Mn2VO6 (P42/mnm) by r²SCAN+U -> site moments (Mn) 2.72 μB, site moments (V) 0.79 μB
NaCaVCl6 (P-31c) by r²SCAN+U+rVV10 -> site moments (V) 1.76 μB
orthorhombic KGdF4 by r²SCAN -> site moments (Gd) 6.86 μB
V2WI12 (C2/m) by r²SCAN+U+rVV10 -> site moments (V) 2.02 μB, site moments (W) 1.54 μB
La2RhPtSi4 (Amm2) by r²SCAN -> site moments (Rh) 0.37 μB, site moments (Pt) 0.16 μB
Y2NiB4O10 (P21/c) by r²SCAN+U -> site moments (Ni) 1.67 μB
Zr3VZn8 (R3m) by r²SCAN -> site moments (V) 2.55 μB
RbCuPuCl5 (C2/c) by r²SCAN+U -> site moments (Cu) -0.03 μB, site moments (Pu) 4.75 μB
Ni2Pt6Ga (P42/mnm) by r²SCAN -> site moments (Ni) 0.92 μB
VCrNi14 (P4/mmm) by r²SCAN -> site moments (V) -0.88 μB, site moments (Cr) 2.40 μB
NiCr5S8 (P-1) by r²SCAN -> site moments (Ni) -1.18 μB
Fr3MoF7 (P4/mbm) by r²SCAN+U -> site moments (Mo) 1.09 μB
Cr2CoIr (P4/mmm) by r²SCAN -> site moments (Co) 1.23 μB, site moments (Ir) 0.12 μB
CaInPuCl6 (P-31c) by r²SCAN+rVV10 -> site moments (Pu) 4.71 μB
Li2PuF6 (P-31m) by r²SCAN+U -> site moments (Pu) 3.52 μB
VMnRuAl (P4mm) by r²SCAN -> site moments (V) -1.39 μB, site moments (Mn) 3.15 μB, site moments (Ru) 0.26 μB, site moments (Al) -0.04 μB
TlPuTe2 (R-3m) by r²SCAN+rVV10 -> site moments (Pu) 4.97 μB, site moments (Te) -0.08 μB
Eu6NbO12 (R-3) by r²SCAN -> site moments (Eu) 5.89 μB
SrRuO4Cl (P-1) by r²SCAN -> site moments (Ru) 0.38 μB
Ti4V(PO4)6 (R-3) by r²SCAN+U -> site moments (V) 2.30 μB
C15 NpFe2 by r²SCAN -> site moments (Np) -3.91 μB, site moments (Fe) 2.50 μB; vs measured: ordered moment = 0.87 μB (polycrystal, for Np, Mössbauer hyperfine field), ordered moment = 1.35 μB (polycrystal, for Fe, neutron diffraction)
K2MoBrCl6 (P1) by r²SCAN+U+rVV10 -> site moments (Mo) 1.37 μB, site moments (Br) -0.50 μB